Simulation summary

hexagonal CsAs4O6Br in P6/mmm by r2SCAN+rVV10 -> cell volume per atom 19.0 Å^3/atom
monoclinic Sr4SnGeO8 in C2/m by r²SCAN -> cell volume per atom 13.8 Å^3/atom
monoclinic AgCuIn2S4 in Pc by r²SCAN -> cell volume per atom 22.9 Å^3/atom
K3ClBr2 in P-3m1 by PET-MAD-S 1.6 (machine-learned potential) -> cell volume per atom 34.3 Å^3/atom
Sr2NiMoO6 in I4/m by r²SCAN -> cell volume per atom 12.1 Å^3/atom; vs observed: volume 12.16 Å³/atom (diffraction)
rhombohedral lead nickelate in R-3 by r2SCAN+U -> cell volume per atom 12.0 Å^3/atom
Ga2AlSbTe6 in P1, no spin by r2SCAN+rVV10 -> cell volume per atom 31.8 Å^3/atom
epsilon-tantalum nitride in P-62m, P = 4 GPa by r²SCAN -> cell volume per atom 11.2 Å^3/atom; vs observed: TaN (P-62m) at ambient pressure: volume 11.34 Å³/atom (diffraction)
triclinic Pb7Bi4Te11Se2 in P-1 by r²SCAN -> cell volume per atom 36.1 Å^3/atom
AuCu3-type PuAl3 by LDA -> cell volume per atom 18.1 Å^3/atom
monoclinic Sc3CuGa3 in C2/m by r²SCAN -> cell volume per atom 18.4 Å^3/atom
hexagonal tellurium trioxide in P6_322 by SCAN -> cell volume per atom 10.9 Å^3/atom; vs observed: TeO3 (R-3c): volume 11.27 Å³/atom (diffraction)
CrF2 in Pnma by r2SCAN+U -> cell volume per atom 14.4 Å^3/atom; vs observed: CrF2 (P21/c): volume 12.96 Å³/atom (diffraction)
cubic Hf2PdZn in Fm-3m by PET-MAD-S 1.6 (machine-learned potential) -> cell volume per atom 17.8 Å^3/atom
La3Ru2Sn7 in Cmmm by r²SCAN -> cell volume per atom 25.9 Å^3/atom
trigonal ordered Mg0.5Hg0.5S in P3m1 by SCAN+rVV10 -> cell volume per atom 23.9 Å^3/atom
TiMn2 Laves phase by r²SCAN -> cell volume per atom 14.2 Å^3/atom; vs observed: volume 13.38 Å³/atom (diffraction)
rhombohedral MgAl2SnO6 in R3 by r²SCAN -> cell volume per atom 9.7 Å^3/atom
Ag2Au4Zn3 in C2/m by r²SCAN -> cell volume per atom 16.3 Å^3/atom
tetragonal MgCu2SnS4 in I-42m by r²SCAN -> cell volume per atom 20.6 Å^3/atom
trigonal Sr3MnTa2O9 in P-3m1 by r2SCAN+U -> cell volume per atom 13.3 Å^3/atom
Ni3B2 in Immm, +2% uniaxial strain along [001] by r²SCAN -> cell volume per atom 8.5 Å^3/atom
triclinic C18H14O in P-1 by r2SCAN+rVV10 -> cell volume per atom 9.3 Å^3/atom
tetragonal TaNiIrZn in I-4m2 by r²SCAN -> cell volume per atom 13.9 Å^3/atom
rhombohedral AcCo2PaO6 in R-3 by r2SCAN+U -> cell volume per atom 15.5 Å^3/atom
cubic PdGaSi in F-43m by r²SCAN -> cell volume per atom 16.6 Å^3/atom
ReO3-type titanium trifluoride by MACE-MPA-0 (machine-learned potential) -> cell volume per atom 15.5 Å^3/atom; vs observed: TiF3 (R-3c): volume 14.53 Å³/atom (diffraction)
cubic La2FeS4 in Fd-3m by r2SCAN+rVV10 -> cell volume per atom 26.6 Å^3/atom
hexagonal LiSrP in P-6m2 by AM05 -> cell volume per atom 22.3 Å^3/atom
Ga2BNAs2 in Cm by HSEsol -> cell volume per atom 15.3 Å^3/atom
cubic Na2Pt in Pn-3m by r2SCAN+rVV10 -> cell volume per atom 39.2 Å^3/atom
monoclinic CrIrBr6 in C2 by r2SCAN+U+rVV10 -> cell volume per atom 26.3 Å^3/atom